Task: give the experimental result for K3TlF6 (Fd-3, 320 atoms per cell, diffraction).
Answer: cell volume V 5697 Å³

Task: give the experimental result for SmIr2Ge2 (P4/nmm, Z = 2).
Answer: cell volume V 178.1 Å³

Task: give the experimental result for Mn2GeO4 (olivine, Pnma, 28 atoms per cell, 300 K, Pnma setting, powder diffraction).
Answer: cell volume V 341.4 Å³

Task: give the experimental result for Ba5Co5ClO13 (P63/mmc, Z = 2, diffraction).
Answer: cell volume V 688 Å³

Q: What cell volume V has been measured for SrTiO3 (Pm-3m, 5 atoms per cell, single crystal, blue crystal, Ti3+ rich)?
A: 59.33 Å³.

Q: What cell volume V has been measured for CeBN2 (P-1, Z = 6, diffraction)?
A: 295.5 Å³.

Task: give the experimental result for Bi2PdO4 (tetragonal P4/ncc, P4/ncc, 28 atoms per cell, powder, 298 K, synchrotron XRD).
Answer: cell volume V 439.5 Å³

Task: give the experimental result for KSn2(PO4)3 (NASICON type, R-3, hexagonal axes, 108 atoms per cell, single crystal, 298 K, single-crystal X-ray diffraction).
Answer: cell volume V 1418 Å³

Task: give the experimental result for MnH8C2N4Cl2O2 (Iba2, 76 atoms per cell, 295 K, diffraction).
Answer: cell volume V 845.9 Å³

Task: give the experimental result for V2C (Pbcn, 12 atoms per cell, diffraction).
Answer: cell volume V 131.9 Å³

Q: What cell volume V has been measured for ReB2 (hexagonal, P63/mmc, 6 atoms per cell, powder)?
A: 54.46 Å³.

Q: What cell volume V has been measured for Ce6B2C3Br3 (P2/m, 14 atoms per cell, diffraction)?
A: 310.9 Å³.

Q: What cell volume V has been measured for C10H18MnN4O10 (C2/m, 86 atoms per cell, 100 K, diffraction)?
A: 800.5 Å³.

Task: give the experimental result for Mg3Fe2Si3O12 (Ia-3d, 160 atoms per cell, diffraction).
Answer: cell volume V 1511 Å³

Task: give the experimental result for ZrB2 (AlB2 type, P6/mmm, 3 atoms per cell).
Answer: cell volume V 30.66 Å³

Task: give the experimental result for CdSiP2 (chalcopyrite, I-42d, 16 atoms per cell, 298 K).
Answer: cell volume V 336.4 Å³